{"compound": "neptunium monosulfide", "space_group": "Fm-3m, No. 225", "method": "LDA", "elastic modulus C12 [GPa]": 10.52, "elastic modulus C44 [GPa]": 22.83, "largest local spin magnetic moment μ_spin [μ_B]": 3.131, "Poisson's ratio from the Hill-averaged bulk and shear moduli": 0.294, "v_L (polycrystal) [km/s]": 4.104, "transverse sound velocity v_t of the polycrystalline aggregate [km/s]": 2.216, "experimental value": "ordered moment = 0.7 μB (for Np)"}
{"compound": "CaNi4GeP2", "space_group": "P4/mmm, No. 123", "method": "PBEsol", "frequency of the lowest Γ-point optical mode (negative values denote imaginary frequencies) [cm^-1]": 115.6, "phonon-limited basal-plane resistivity at 300 K [μΩ cm]": 16.61, "phonon resistivity ρ_ph parallel to c at T = 300 K [μΩ cm]": 25.88, "electron-phonon coupling constant λ": 0.315, "300 K electron mean free path [nm]": 6.947}